Crystal	Space group	Case	Method	Remark	Result	observed
C16H19NO2S	P-1	-	r²SCAN+rVV10	-	N 2p electron count per atom (filled states) 3.8; barycentre of the filled part of the N 2p band referenced to the valence band edge Ev -5.16 eV; S 3p electron count per atom (filled states) 1.5; barycentre of the filled part of the S 3p band referenced to the valence band edge Ev -7.50 eV	-
Cu5 Na8 O10	Cm	-	r²SCAN shifted to the HSE06 gap	-	calculated absorption edge offset above Eg 0.07 eV; direct absorption onset at α = 10 μm⁻¹ 1.89 eV; limiting efficiency of a 0.5-micrometre-thick solar cell based on the direct absorption spectrum 23.4 %	-
Co66Hf16B18 metallic glass	-	-	r2SCAN	a learned potential made the glass	cv (harmonic, 100 K) 0.179 J g⁻¹ K⁻¹; cv (harmonic, 150 K) 0.241 J g⁻¹ K⁻¹; cv (harmonic, 200 K) 0.277 J g⁻¹ K⁻¹; cv (harmonic, 250 K) 0.300 J g⁻¹ K⁻¹; cv (harmonic, 300 K) 0.315 J g⁻¹ K⁻¹; cv (harmonic, 400 K) 0.332 J g⁻¹ K⁻¹	-
Al1 Cu1 Se1 Te1	I212121	(101) surface plane	r2SCAN	from the mean of two faces 0.4 eV apart	surface ionisation energy I at the semilocal level 5.25 eV; CBM depth below vacuum (semi-local functional) 4.01 eV	-
Ag1 Bi1 Cl2 S1	Cmcm	-	r2SCAN	-	Ag 4d electron count per atom (filled states) 9.8; barycentre of the filled part of the Ag 4d band referenced to the valence band edge Ev -2.74 eV; Bi 6s electron count per atom (filled states) 2.0; barycentre of the filled part of the Bi 6s band referenced to the valence band edge Ev -10.51 eV; Bi 6p electron count per atom (filled states) 2.0; S 3p electron count per atom (filled states) 4.7	-
Cr2 F8 Mo1	C2/m	-	r²SCAN+U	-	G 29.3 GPa; elastic modulus 77.8 GPa; ν 0.33; mass density 4.20 g/cm³; bulk modulus (K) 72.3 GPa; universal anisotropy index (5G_V/GR + KV/KR − 6) 2.4	-
B6 Ba7 Cr1 O18	P-1	at T = 300 K	r²SCAN+U	-	lattice thermal conductivity along the a axis 1.1 W/m-K; κ_lat (b axis) 1.1 W/m-K; c-axis lattice thermal conductivity 1.2 W/m-K	-
VO	Pmmn	-	r²SCAN+U	-	E(lowest collinear) − E(spin spiral) 0.0 meV per magnetic atom; spin rotation per unit length along the spiral propagation direction 0 ° per nm; angular deviation δθ from collinearity for the nearest twisted spin pair in the magnetic spiral 0.00 deg; relative reduction in the energy cost of a spin twist due to competing magnetic couplings 25 %	-
Ca1 Mg2 O6 Te1	R3	-	r2SCAN	-	Pugh ratio (K/G) 1.88; speed of longitudinal sound waves 7.19 km s⁻¹; speed of sound (transverse waves) 4.01 km s⁻¹; Debye-averaged speed of sound 4.46 km s⁻¹; Debye temperature θD 586 K; κL,min 1.6 W/m-K	-
Al1 Au4 La1 Sc2	R-3m	-	r2SCAN	-	V/N 21.2 Å^3/atom	-
amorphous Ge20Te74Se6	-	-	r²SCAN+rVV10	a learned potential made the glass	cv (harmonic, 500 K) 0.217 J g⁻¹ K⁻¹; cv (harmonic, 600 K) 0.218 J g⁻¹ K⁻¹	-
Ni2 Tl3	P-3m1	-	r2SCAN	-	mass density 12.43 g/cm³; cohesive energy 2.89 eV per atom; total DOS at the Fermi energy 0.343 per eV per atom	-
S1 Se1 Te4 Zr3	P3m1	ε_biax = +1% in the (0001) plane	r²SCAN+rVV10	-	out-of-plane strain normal to (0001) -0.618 %	-
Au1 C2 Ga1 Ta4	P-6m2	-	r2SCAN	-	density of states at the Fermi level with spin-orbit coupling 0.35 per eV per atom	-
O6 W1 Y2	P212121	-	r2SCAN	-	average longitudinal optical (LO) phonon energy 60 meV	-
Zr2AgAl	Pmmm	-	r2SCAN	-	nearest-neighbour Zr–Zr distance 2.87 Å; nearest-neighbour Ag–Al distance 2.90 Å	-
Tl2TeCl2Br4	I4/m	-	HSE06	-	minimum optical phonon frequency ω_min at the Γ point (imaginary modes negative) -25.56 cm^-1	-
As2 Ga1 Ti5	I4/mcm	-	r2SCAN	-	nearest-neighbour Ga–Ga distance 2.54 Å; nearest-neighbour Ti–Ti distance 2.54 Å; nearest-neighbour Ti–As distance 2.59 Å	-
Al7 B1 N8	Cm	interstitial Co atom	r²SCAN, against HSE06's band edges	-	donor level below the CBM 2.48 eV; depth of the defect's deepest level from the nearer band edge 2.48 eV; acceptor ionisation energy (EA − EV) 4.22 eV	-
Ag1 As1 O5 V1	C2/c	-	HSE06	-	largest unsigned sphere-projected magnetic moment among vanadium sites 0.81 Bohr magnetons	-
Ac4 Cu3 Ga1 O12	Im-3m	-	r2SCAN	-	Cu-projected spin moment magnitude from a calculation with spin-orbit coupling 0.76 Bohr magnetons	-
C22H14N4O4	P-1	-	r²SCAN+rVV10	-	V/N 10.1 Å^3/atom	volume = 10.57 Å³/atom (133 K, diffraction)
chalcopyrite LiInSe2	-	at T = 300 K	r²SCAN+rVV10	-	median MFP of heat-carrying phonons 100 nm; median speed of heat-carrying phonons 1.7 km s⁻¹; median heat-carrier lifetime 57 ps	-
PtIn2(111) on BeS(111)B	-	-	r²SCAN+rVV10	this method failed a lab check: work of separation	work per unit area to separate the interface into two free surfaces 1.00 J m⁻²	-
Nb1 Te4	P4/ncc	-	r²SCAN+rVV10	-	Fermi-level DOS projected onto Nb 4d orbitals (per eV per Nb atom) 0.22; Fermi-level DOS projected onto Te 5s orbitals (per eV per Te atom) 0.012; Fermi-level DOS projected onto Te 5p orbitals (per eV per Te atom) 0.11	-
As1 C2 Zr3	P63/mmc	-	r2SCAN	-	lightness (L*) 76; CIELAB a* 5; color parameter b* 9; chroma in the CIE L*a*b* colour space 10	-
Ba1 Se1	R3m	-	evGW0@r²SCAN	-	calculated smallest direct gap 3.763 eV	Ba1 Se1 (NaCl structure, Fm-3m): smallest direct gap = 3.66 eV (2 K, at X)
Ba4 O10 Pt1 Ti2	Cmce	(100) surface plane, terminated by half a layer of O over 2 O and Ba4PtTi2O4, from the bulk band edges	r2SCAN	-	CBM depth below vacuum 2.70 eV	-
Ge2 Hf3 Pd4 Si2	Immm	-	r2SCAN	-	ħω_p (intraband, unscreened) 1.86 eV; lowest bare plasma energy over all polarisations 1.15 eV; lowest plasmon energy 18.23 eV; opaque-surface solar absorptance α_sol 48 %; visible light transmission (VLT) through a 10 nm film 24 %; energy width ΔE of the hyperbolic window 0.00 eV	-
Ag2 Be1 Ge1 S4	I-4	Al incorporated on the Ge sublattice	r²SCAN with HSE06 band edges	-	(0/−) defect level above the top of the valence band 0.19 eV; (0/−) defect level below the bottom of the conduction band 2.47 eV	-
NbMn2NiP2	Pmc21	-	PBEsol+DMFT at 600 K with a fixed double counting	-	magnetic-ion PDOS normalized to the total DOS at the poorer DMFT gap edge (0 when the gap is absent or determined by a wide band) 0.00 %	-
Bi2 Nb1 Ti5	P-4m2	-	r2SCAN	-	G 51.1 GPa; elastic modulus 134 GPa; ν 0.31; mass density 8.27 g/cm³; bulk modulus (K) 115 GPa; universal anisotropy index (5G_V/GR + KV/KR − 6) 0.95	-